First-principles data

* O$_{6}$PtSr$_{2}$Ti (#14), Na dopant on a Sr site: r2SCAN, against HSE06's band edges dopant acceptor level above the valence-band top 0.28 eV, defect's deepest level, from the nearer band edge 0.28 eV
* In$_{2}$LaO$_{6}$Sc (#148), -1.6% uniaxial strain along [11-20]: GGA-PBEsol (remark: without LO-TO splitting) highest zone-center phonon 587 cm-1
* Cu$_{2}$NiPt (#12): EAM (force field) volume 12.1 Å³/atom
* cubic lanthanum(III) oxide: HSE06 electronic permittivity 3.72, refractive index 1.93, birefringence 0.000, reflectance below the gap 0.100, electronic polarisability 10.5 Å³ per formula unit [experimental value: La2O3 (P-3m1): electronic permittivity = 4 (refractive index squared), refractive index = 2.03 (at 589 nm, only one index listed)]
* Al$_{2}$FeRh$_{4}$Zn (#123): r2SCAN + SOC magnetic hardness parameter 0.77, bound on the energy product 49 kJ/m³, spin magnetisation 0.49 T
* AsPRh$_{4}$ (#166): r²SCAN interband ε2 (0.5 eV) 27, interband ε2 (0.75 eV) 14, interband ε2 (1 eV) 14, interband ε2 (1.25 eV) 15, interband ε2 (1.5 eV) 14, interband ε2 (2 eV) 16
* sylvanite AgAuTe$_{4}$: MS2, Reuss's bound, as under hydrostatic pressure bulk modulus 30 GPa [experimental value: bulk modulus = 41.1 GPa (low-pressure monoclinic P2/c, single crystal, 300 K, high-pressure XRD)]
* ClMoO$_{4}$Yb (#2): r²SCAN shear modulus 27.3 GPa, Young's modulus 71.9 GPa, Poisson ratio 0.32, density 5.17 g/cm³, hydrostatic bulk modulus 63.2 GPa, universal anisotropy index 1.8
* Ho3PrS6 (P2_1/m): r²SCAN hole mass (at 3° from [10−1]) 0.35 m_e, hole mass (along b) 1.4 m_e, hole mass (at 5° from [101]) 2.0 m_e
* CaRhSn$_{5}$ (#123): r²SCAN unscreened plasma energy of free electrons 4.38 eV, least unscreened plasma energy over polarisations 4.18 eV, lowest plasmon 13.86 eV, plasmonic quality −ε1/ε2 at 633 nm 0.31, sunlight absorbed by an opaque piece 33 %, daylight through a 10 nm film 16 %
* HoSI (Pmmn): HSE06+D3(BJ) largest spin moment on one atom 3.997 μB
* NbVSe4 (P2/m): r2SCAN+rVV10 electrons per atom (filled shells, Nb 4d) 4.0, electrons per atom (filled shells, V 3d) 3.8, band centre from the Fermi level (filled shells, V 3d) -2.05 eV, electrons per atom (filled shells, Se 4p) 4.4, band centre from the Fermi level (filled shells, Se 4p) -3.09 eV
* CoSe$_{3}$Y$_{4}$ (#13): r²SCAN shear modulus 42.6 GPa, Young's modulus 106 GPa, Poisson ratio 0.24, density 5.59 g/cm³, hydrostatic bulk modulus 68.7 GPa, universal anisotropy index 0.28
* MoPdPt$_{6}$ (#123): r²SCAN permittivity at 633 nm (ε1) -21, permittivity at 633 nm (ε2) 36
* PdRuF6 (R-3): r²SCAN electron density of states mass 7.9 m_e, effective density of conduction states at 300 K 5.6e+20 per cm³, distance to the next conduction band of its spin 0.02 eV, hole mass 3.1 m_e, hole density of states mass 4.8 m_e, effective density of valence states at 300 K 2.6e+20 per cm³
* Zn2FeWO6 (P1): r2SCAN+U and HSE06 electronic permittivity 4.85, ionic permittivity 20.7, refractive index 2.20, birefringence 0.066, reflectance below the gap 0.141, electronic polarisability 14.6 Å³ per formula unit
* RbGeBr2Cl (P4/mmm): r2SCAN+rVV10 band centre from the valence band top (filled shells, Br 4p) -3.81 eV, electrons per atom (filled shells, Cl 3p) 5.5, band centre from the valence band top (filled shells, Cl 3p) -4.19 eV
* DyMoO4Cl (C2/m), Mo on Dy's site, in the growth that favours it most: r2SCAN with HSE06 band edges formation energy with Fermi level at valence band top (charge +3) -2.20 eV, formation energy with Fermi level at valence band top (charge +2) -1.62 eV, formation energy with Fermi level at valence band top (charge +1) -0.28 eV, formation energy with Fermi level at valence band top (charge 0) 1.44 eV, formation energy with Fermi level at valence band top (charge -1) 5.45 eV, formation energy with Fermi level at valence band top (charge -2) 9.16 eV
* Ag$_{2}$As$_{2}$Na$_{3}$Rb (#6): r2SCAN+rVV10 shifted to the HSE06 gap calculated onset above band gap 0.60 eV, onset of direct absorption at 10 per μm 1.86 eV, direct absorption at 589 nm 22 per μm, efficiency of an ideal solar cell 0.5 μm thick by direct absorption 16.2 %
* BiCu$_{3}$O$_{6}$ (#65): r²SCAN (remark: metallic, and in good metals electrons carry most of the heat) bulk over shear modulus 2.70, longitudinal sound speed 5.78 km/s, transverse sound speed 2.88 km/s, mean sound speed 3.23 km/s, Debye temperature 430 K, minimum lattice thermal conductivity 1.3 W/(m K)
* CoCu$_{3}$O$_{6}$ (#65): r2SCAN+U permittivity at 633 nm (ε1) 5.0, permittivity at 633 nm (ε2) 15
* NTi$_{6}$ (#162), no spin: r²SCAN formation energy -0.60 eV/atom
* P$_{2}$Sr$_{2}$Zn (#72), antisite P on the Zn sublattice: r2SCAN+rVV10 with HSE06 band edges (remark: further charges may be stable) transition level above valence band (+3/+1) 0.27 eV, transition level below conduction band (+3/+1) 1.13 eV, transition level above valence band (+1/0) 0.74 eV, transition level below conduction band (+1/0) 0.66 eV, transition level above valence band (0/-1) 0.85 eV, transition level below conduction band (0/-1) 0.55 eV
* GaN$_{2}$SnV$_{4}$ (#187): r²SCAN log moment slope with log volume 3.20, hydrostatic bulk modulus 128 GPa
* AgCa$_{2}$O$_{3}$ (#12): r²SCAN gap slope with pressure 5.9 meV/GPa, calculated gap slope with log volume -0.60 eV, calculated least direct gap slope with log volume -0.59 eV, log moment slope with log volume -1.04, hydrostatic bulk modulus 101 GPa
* GdLiMnO$_{3}$ (#63): r2SCAN+U electron effective mass 0.40 m_e
* Cl$_{6}$ScV (#15): r2SCAN+U+rVV10 shifted to the HSE06 gap refractive index at long wavelengths 1.88, electronic permittivity 3.53, refractive index at 589 nm 1.93, birefringence at long wavelengths 0.050, birefringence at 589 nm 0.058, Abbe number 24
* La$_{3}$Sn$_{5}$ (#63), neutral Sn monovacancy, site 8f at 0 0.18 0.55, Sn-rich: r²SCAN formation energy 0.59 eV
* Cl$_{6}$H$_{2}$Ru (#15): r2SCAN+rVV10 energy above hull 32 meV/atom, cohesive energy 2.83 eV/atom, density 2.70 g/cm³
* diamond cubic elemental silicon: RPBE elastic constant C33 149 GPa, elastic constant C44 73.6 GPa, elastic constant C66 73.6 GPa [experimental value: C33 = 166.1 GPa (single crystal, sample axes, axes 1 and 2 not cube axes, laser ultrasonics group velocity), C44 = 79 GPa (diamond, single crystal, 298 K, p-type, 160 ohm cm, Debye-Sears effect)]
* Bi$_{2}$GeLa$_{4}$Se (#10): r2SCAN+rVV10 states at the Fermi level per eV per atom of its element (Se 4p) 0.011
* B$_{4}$DyMo (#55): r²SCAN rms displacement along one axis at 0 K (Dy) 0.028 Å, rms displacement along one axis at 0 K (Mo) 0.028 Å, rms displacement along one axis at 0 K (B) 0.053 Å